First-principles data

formula  symmetry  system  method  remark  volume [Å³/atom]  lab value
Fe1 Mn3 Pt4  P4/mmm  -  PET-OMat-S (machine-learned potential)  not the ground state  14.7  -
HfGe2  Cmcm  -1.5% uniaxial strain along [100]  r2SCAN meta-GGA  -  17.6  unstrained HfGe2 (Cmcm): volume 18.03 Å³/atom (diffraction)
K3CoCl5  Pnma  -  r2SCAN+U+rVV10  -  27.1  -
NaCu4O(PO4)2Cl  P21/c  -  r2SCAN+U  -  12.4  -
ReWCr10  P-1  +2% biaxial strain in the (001) plane  HSE06 hybrid DFT  -  12.2  -
Cr3 Ge2 V3  Ia-3d  -  r2SCAN meta-GGA  -  12.6  -
KSrHfTaN4  P2/m  -  r2SCAN meta-GGA  -  14.1  -
ScP2  P6/mmm  -  HSE06 hybrid DFT  -  16.6  -
Co1 Rh4 Ru1  Pmmm  -  r2SCAN meta-GGA  -  13.3  -
Ag2 Fe1 S4 Sn1  I-4  -  r2SCAN meta-GGA  -  22.9  Ag2 Fe1 S4 Sn1 (I-42m): volume 22.57 Å³/atom (diffraction)
L12 TiPd3  -  -  r2SCAN+rVV10  -  14.7  volume 13.94 Å³/atom (diffraction)
Li1 O6 Sc1 Sn2  R3  -1.2% axial strain in the [0001] direction  r2SCAN+rVV10  -  11.3  -
F4 Li1 Mn1  P2_1/c  -  MACE-MPA-0 (machine-learned potential)  -  11.8  -
NaGdSe2  R-3m  -0.8% biaxial strain in the (0001) plane  r2SCAN meta-GGA  -  25.9  -
ordered Zr4CuAs0.5P0.5  P4/m  at 20 gigapascals  r2SCAN meta-GGA  -  16.9  -
Ta2NiAl3  P63/mmc  at 10 GPa  PET-OMat-S (machine-learned potential)  -  14.0  -
Ni7Cu  Fm-3m  -  r2SCAN meta-GGA  -  10.6  -
ordered K1.5Na0.5Te  P-4m2  -  HSE06 hybrid DFT  -  42.6  -
Al2 Ga1 Sb3  P3m1  -  PET-OMAD-S (machine-learned potential)  -  28.9  -
BiMg2RhO6  R3  -  r2SCAN meta-GGA  -  11.3  -
SiI3At  Pmn21  -  rev-vdW-DF2  -  42.9  -
Cd1 Cl3 In1  Pnma  -  r2SCAN+rVV10  -  25.7  -
YZr2Au3  P4/mmm  -  optB88-vdW  -  20.8  -
Ag1 Ba1 C2 O6  C2/c  -  r2SCAN meta-GGA  -  12.9  -
Cu1 Hf4 In1 N2  P-6m2  -  r2SCAN meta-GGA  -  15.8  -
La1 Ni2 Sc1 Sn2  P-3m1  at 3 gigapascals  r2SCAN+SOC  -  20.3  -
Co5 Ga4 Mn1  P4/mmm  -  r2SCAN meta-GGA  doubtful: the cell isn't fully relaxed  11.7  -
Bi1 P1 Sr3  Pnma  -  r2SCAN+rVV10  -  36.9  -
ordered W0.5Mo0.5O2  Cmmm  -  r2SCAN+U  -  11.8  -
Nd2Ir2O7  Fd-3m  -  DFT (PBEsol)  -  12.6  -
Gd1 O3 V1  P-1  -  r2SCAN+U  -  12.6  -
C1 Li1 Tl1  F-43m  -  DFT (PBEsol)  -  14.0  -